First-principles data

Task: estimate the DFT-r2SCAN result for Y2Rh3Au (R-3m).
Answer: formation energy per atom -0.73 eV/atom

Task: estimate the MS2 result for CaYSeS (R3m) (remark: doubtful: it includes the strain energy of another functional's geometry).
Answer: formation energy per atom -2.10 eV/atom

Task: estimate the r²SCAN+rVV10 result for CsV2S3 (Cmcm).
Answer: formation energy per atom -1.24 eV/atom

Task: estimate the r²SCAN+rVV10 result for BaSr2SnSe4 (Imma).
Answer: formation energy per atom -1.86 eV/atom

Task: estimate the OFR2 result for LaZnGa (P63/mmc) (remark: doubtful: it includes the strain energy of another functional's geometry).
Answer: formation energy per atom -0.58 eV/atom

Q: What does DFT-r2SCAN give for Mg2Rh3Sn2 (R-3m)?
A: The formation energy per atom is -0.54 eV/atom.

Task: estimate the DFT-r2SCAN result for Li5RhZn2 (Pbam).
Answer: formation energy per atom -0.18 eV/atom

Task: estimate the r²SCAN+rVV10, corrected for spin-orbit coupling result for D022 VPt3 (I4/mmm).
Answer: formation energy per atom -0.50 eV/atom
In experiments on it, the formation enthalpy is -110 kJ/mol (direct synthesis calorimetry at 1473 K).

Q: What does SG4 give for Ca2RuZn3 (R-3m)?
A: The formation energy per atom is -0.19 eV/atom.

Task: estimate the DFT-r2SCAN result for La2IrZn2 (C2/m).
Answer: formation energy per atom -0.56 eV/atom

Q: What does DFT-r2SCAN give for Zr4AsN2S (P-6m2)?
A: The formation energy per atom is -1.68 eV/atom.

Q: What does optB88-vdW give for HfWO5 (Amm2) (remark: doubtful: it includes the strain energy of another functional's geometry)?
A: The formation energy per atom is -2.65 eV/atom.

Q: What does DFT-PBEsol give for ordered HfZrGe0.5Si0.5 (C2)?
A: The formation energy per atom is -0.79 eV/atom.

Q: What does r²SCAN+rVV10 give for ordered IrGa0.5Al0.5 (Fm-3m)?
A: The formation energy per atom is -0.72 eV/atom.

Q: What does DFT-r2SCAN give for Y3BSe2 (Fddd)?
A: The formation energy per atom is -1.56 eV/atom.

Q: What does r²SCAN+rVV10 give for Rb2MnSiSe4 (Fddd)?
A: The formation energy per atom is -1.06 eV/atom.